ThCrBa2Te7 (No. 62) was studied in r²SCAN+rVV10, where its quadrupole coupling size (Th) equals 975 MHz and its highest NQR line (Th) equals 259 MHz. W2ZrSi6 (No. 21) was studied in DFT (PBEsol) (remark: without LO-TO splitting), where its highest zone-center phonon frequency equals 421 cm⁻¹. Within SCAN, InRhIrTi (No. 119) ((001) biaxial strain, ε = -0.5%) is found to have a density of states within about 0.2 eV of the Fermi level of 0.278 states/eV per atom and a mean Fermi velocity of 6.808 10⁵ m/s. Within r2SCAN meta-GGA, CuPtPdRh (No. 99) is found to have a field gradient Vzz (Rh) of -3.70 ×10²¹ V/m², a field gradient's asymmetry (Rh) of 0.00, a field gradient Vzz (Pd) of 1.69 ×10²¹ V/m², a field gradient's asymmetry (Pd) of 0.00, a quadrupole coupling size (Pd) of 26.9 MHz and a highest NQR line (Pd) of 8.07 MHz. Within r2SCAN meta-GGA, Sr2ZrRuO6 (Fm-3m) is found to have a bulk over shear modulus of 2.08, a longitudinal sound speed of 7.09 km/s, a transverse sound speed of 3.84 km/s, a mean sound speed of 4.28 km/s, a Debye temperature of 541 K and a minimum lattice thermal conductivity of 1.5 W/(m K). Within r²SCAN with HSE06 band edges, Ag on Ca's site in cotunnite-type CaH2 (Pnma) (in the growth that favours it most) (remark: further charges may be stable) is found to have a formation energy with Fermi level at valence band top (charge -3) of 13.77 eV. Within r2SCAN meta-GGA, CaAu2Ge (Cmcm) is found to have a quadrupole coupling size (Ge) of 15.7 MHz and a highest NQR line (Ge) of 2.47 MHz. As measured, Ir5VSc2B2 (P4/mbm) has a volume of 13.45 Å³/atom (diffraction). Ir5VSc2B2 (No. 127) was studied in r2SCAN meta-GGA, where its volume equals 13 Å³ per atom. Within r2SCAN meta-GGA, Ag3Ga2Sn (Cmcm) is found to have a width of hyperbolic range of 0.00 eV and a mean interband ε2 from 800 to 2500 nm of 48. Within r2SCAN meta-GGA, B2 PdMn ((001) biaxial strain, ε = -2.4%) (remark: not the ground state) is found to have a lowest optical phonon at the zone centre (negative if imaginary) of 195.7 cm⁻¹. ordered Sr0.5Ca0.5S3 (No. 5) was studied in r²SCAN shifted to the HSE06 gap, where its refractive index at long wavelengths equals 2.27, its electronic permittivity equals 5.15, its refractive index at 589 nm equals 2.43, its birefringence at long wavelengths equals 0.091, its birefringence at 589 nm equals 0.087 and its onset of direct absorption at 1 per μm equals 2.40 eV. MgGeP2 (I-42d) was studied in PBEsol+D3(BJ) (remark: doubtful), where its static dielectric constant equals 12. ZnMg2Sb2 (No. 72) (calculated at 300 K) was studied in r2SCAN meta-GGA, where its frequency below which heat is carried (50%) equals 33 cm-1 and its frequency below which heat is carried (90%) equals 79 cm-1. Within r²SCAN+U and HSE06, VO2 (No. 1) (remark: signs depend on the cell's orientation) is found to have a piezoelectric strain coefficient (d31) of -0.7 pC/N, a piezoelectric strain coefficient (d32) of 0.5 pC/N, a piezoelectric strain coefficient (d33) of -0.2 pC/N, a piezoelectric strain coefficient (d34) of 3.7 pC/N, a piezoelectric strain coefficient (d35) of -6.1 pC/N and a piezoelectric strain coefficient (d36) of 6.3 pC/N. ordered Cs0.4Na0.6I (No. 12) was studied in r²SCAN+rVV10, where its energy above hull equals 33 meV/atom, its cohesive energy equals 2.79 eV/atom, its density equals 3.82 g/cm³ and its formation energy with spin-orbit coupling equals -1.557 eV/atom. Within HSE06 hybrid DFT, interstitial Cu in amorphous ZrO2 (mean over sites) (remark: this method missed its lab check; a learned potential made the glass; only 1 of 6 sites gave a value) is found to have a vertical level above valence band (charge +1 to 0) of 4.93 eV and a vertical level below conduction band (charge +1 to 0) of 0.05 eV. Within r²SCAN+rVV10, CdPb2O2F2 (No. 12) is found to have an electron mass (at 4° from the normal to the bc plane) of 0.38 m_e, an electron mass (along b) of 0.53 m_e and an electron mass (at 4° from c) of 0.66 m_e. Within r2SCAN meta-GGA, Ba9Mg4H (I4/m) is found to have an electrons per atom (filled shells, Ba 5p) of 6.0, a band centre from the Fermi level (filled shells, Ba 5p) of -14.60 eV, an electrons per atom (filled shells, H 1s) of 1.7 and a band centre from the Fermi level (filled shells, H 1s) of -4.20 eV. A (210)-oriented surface of Al4SrO7 (No. 31) (O termination above Al) was studied in r2SCAN meta-GGA, where its outer atoms move out from slab middle (O) equals 0.22 Å. A (10-11)-oriented surface of Mo5Ta2 (No. 166) (7.6 Å thick film) was studied in r²SCAN+SOC, where its surface energy equals 3.5 J/m². Within r2SCAN meta-GGA, Cu12Ni5Ca2 (No. 166) is found to have a density of 7.60 g/cm³, an energy above competing phases of 14 meV/atom, a cohesive energy of 3.96 eV/atom and a states at Fermi level of 0.43 per eV per atom. Within r2SCAN meta-GGA, Lu3BC3 (No. 63) is found to have a states at the Fermi level of 0.11 per eV per atom. GaY8P3Te4 (No. 166) was studied in r²SCAN+rVV10, where its states at Fermi level with spin-orbit coupling equals 0.31 per eV per atom. Within r2SCAN meta-GGA, ScLaSe2 (No. 166) is found to have a nearest neighbours (Sc–Se) of 2.75 Å and a nearest neighbours (La–Se) of 3.04 Å. Within r2SCAN meta-GGA, Ti6Rb2O13 (No. 12) is found to have a mean phonon frequency (Rb) of 98 cm-1, a mean phonon frequency (Ti) of 315 cm-1 and a mean phonon frequency (O) of 430 cm-1. Within DFT-LDA, ScBrI2 (No. 12) is found to have a bulk modulus of 22 GPa. Within HSE06 hybrid DFT, C on O's site next to W on In's site in bixbyite In2O3 (Ia-3) (remark: C_O–W_In(+5) has rearranged away from the named sites; the host may rearrange around C_O–W_In(+5); C_O–W_In(+5) may not be converged; a level of C_O–W_In may be missing) is found to have a metastable transition level above valence band (+5/+4) of 1.40 eV and a metastable transition level below conduction band (+5/+4) of 1.21 eV. Zr2EuLaO7 (No. 74) was studied in r²SCAN shifted to the HSE06 gap, where its onset of direct absorption at 1 per μm equals 3.15 eV, its calculated onset above band gap equals 0.16 eV, its onset of direct absorption at 10 per μm equals 4.05 eV, its direct absorption at 589 nm equals 0.00 per μm and its efficiency of an ideal solar cell 0.5 μm thick by direct absorption equals 3.0 %. A (100)-oriented surface of Al3Sc5 (No. 139) (6.5 Å thick film) was studied in HSE06 hybrid DFT, where its density of states within about 0.2 eV of the Fermi level equals 0.953 states/eV per atom. Within r²SCAN+rVV10, Sn2ULiS5 (No. 36) is found to have a volume of 24 Å³ per atom. Within r2SCAN meta-GGA, Ga6Sr (No. 123) is found to have a resistivity times mean free path along worst axis of 39.8 ×10⁻¹⁶ Ω m². A substitutional Zr impurity at the Lu site (Zr(Lu)) in Ti4Lu2O11 (No. 15) was studied in r²SCAN with HSE06 band edges (remark: further charges may be stable), where its emission width at 300 K (hole capture at charge 0) equals 0.42 eV.